Simulation summary

Calculations on YLa$_{3}$O$_{6}$ (Ia$\bar{3}$, #206) with r²SCAN yield a pressure derivative of the highest mode frequency of 5.9 cm-1/GPa, a Grueneisen coefficient of the highest-lying vibrational mode of 1.37, a γ$_{min}$ for phonon modes with ω ≥ 50 cm-1 of -0.7 and a bulk modulus of 123 GPa.
With r²SCAN, we obtain for orthorhombic praseodymium scandate a pressure derivative of the highest mode frequency of 5.9 cm-1/GPa, a Grueneisen coefficient of the highest-lying vibrational mode of 1.51, a γ$_{min}$ for phonon modes with ω ≥ 50 cm-1 of 0.5 and a bulk modulus of 172 GPa.
Calculations on tungsten dioxide (P4$_{2}$/mnm, #136) with r²SCAN+U yield a pressure derivative of the highest mode frequency of 4.8 cm-1/GPa, a Grueneisen coefficient of the highest-lying vibrational mode of 1.86, a γ$_{min}$ for phonon modes with ω ≥ 50 cm-1 of -3.9 and a bulk modulus of 255 GPa.
With r²SCAN, we obtain for zinc selenite (Pnma, #62) a pressure derivative of the highest mode frequency of 2.0 cm-1/GPa, a Grueneisen coefficient of the highest-lying vibrational mode of 0.24, a γ$_{min}$ for phonon modes with ω ≥ 50 cm-1 of 0.1 and a bulk modulus of 94 GPa.
Calculations on ScAg2 (I4/mmm) with r²SCAN yield a pressure derivative of the highest mode frequency of 4.1 cm-1/GPa, a Grueneisen coefficient of the highest-lying vibrational mode of 1.87, a γ$_{min}$ for phonon modes with ω ≥ 50 cm-1 of 1.74 and a bulk modulus of 98 GPa.
With r²SCAN, we obtain for B2 nickel beryllide a pressure derivative of the highest mode frequency of 3.9 cm-1/GPa, a Grueneisen coefficient of the highest-lying vibrational mode of 1.54, a γ$_{min}$ for phonon modes with ω ≥ 50 cm-1 of 1.54 and a bulk modulus of 197 GPa.
Calculations on C15 Ni$_{2}$Pr with r²SCAN yield a pressure derivative of the highest mode frequency of 6.0 cm-1/GPa, a Grueneisen coefficient of the highest-lying vibrational mode of 3.32, a γ$_{min}$ for phonon modes with ω ≥ 50 cm-1 of 1.0 and a bulk modulus of 116 GPa.
With r²SCAN, we obtain for Ru$_{2}$YbP$_{2}$ (I4/mmm, #139) a pressure derivative of the highest mode frequency of 6.8 cm-1/GPa, a Grueneisen coefficient of the highest-lying vibrational mode of 2.32, a γ$_{min}$ for phonon modes with ω ≥ 50 cm-1 of 0.87 and a bulk modulus of 137 GPa.
Calculations on CoGe2 (I4/mcm) with r²SCAN yield a pressure derivative of the highest mode frequency of 4.7 cm-1/GPa, a Grueneisen coefficient of the highest-lying vibrational mode of 2.06, a γ$_{min}$ for phonon modes with ω ≥ 50 cm-1 of 1.0 and a bulk modulus of 141 GPa.
Calculations on Sc$_{4}$GeSe$_{3}$ (I4/mmm, #139) with r²SCAN yield a pressure derivative of the highest mode frequency of 4.1 cm-1/GPa, a Grueneisen coefficient of the highest-lying vibrational mode of 1.36, a γ$_{min}$ for phonon modes with ω ≥ 50 cm-1 of -0.1 and a bulk modulus of 85 GPa.
Calculations on FeSnP$_{2}$O$_{8}$ (P2$_{1}$/m, #11) with r²SCAN+U yield a pressure derivative of the highest mode frequency of 3.8 cm-1/GPa, a Grueneisen coefficient of the highest-lying vibrational mode of 0.15, a γ$_{min}$ for phonon modes with ω ≥ 50 cm-1 of 0.0 and a bulk modulus of 48 GPa.
Calculations on α-tungsten monoboride with r²SCAN yield a pressure derivative of the highest mode frequency of 3.4 cm-1/GPa, a Grueneisen coefficient of the highest-lying vibrational mode of 1.88, a γ$_{min}$ for phonon modes with ω ≥ 50 cm-1 of 1.58 and a bulk modulus of 361 GPa. In the lab, it shows a bulk modulus of 381 GPa (powder, radial X-ray diffraction in a diamond anvil cell to 36 GPa).
With r²SCAN, we obtain for LaMg2TaN4 (Pmn21) a pressure derivative of the highest mode frequency of 5.5 cm-1/GPa, a Grueneisen coefficient of the highest-lying vibrational mode of 0.72, a γ$_{min}$ for phonon modes with ω ≥ 50 cm-1 of -0.7 and a bulk modulus of 110 GPa.
With r²SCAN, we obtain for IrPdBaO$_{6}$ (P312, #149) a pressure derivative of the highest mode frequency of 4.7 cm-1/GPa, a Grueneisen coefficient of the highest-lying vibrational mode of 0.64, a γ$_{min}$ for phonon modes with ω ≥ 50 cm-1 of -0.39 and a bulk modulus of 94 GPa.
Calculations on GeTe$_{2}$O$_{6}$ (P2$_{1}$/c, #14) with r²SCAN yield a pressure derivative of the highest mode frequency of -4.5 cm-1/GPa, a Grueneisen coefficient of the highest-lying vibrational mode of -0.20, a γ$_{min}$ for phonon modes with ω ≥ 50 cm-1 of -0.23 and a bulk modulus of 36 GPa.
With r²SCAN, we obtain for ZrCuGe2 (P4/nmm) a pressure derivative of the highest mode frequency of 3.6 cm-1/GPa, a Grueneisen coefficient of the highest-lying vibrational mode of 1.86, a γ$_{min}$ for phonon modes with ω ≥ 50 cm-1 of 1.5 and a bulk modulus of 125 GPa.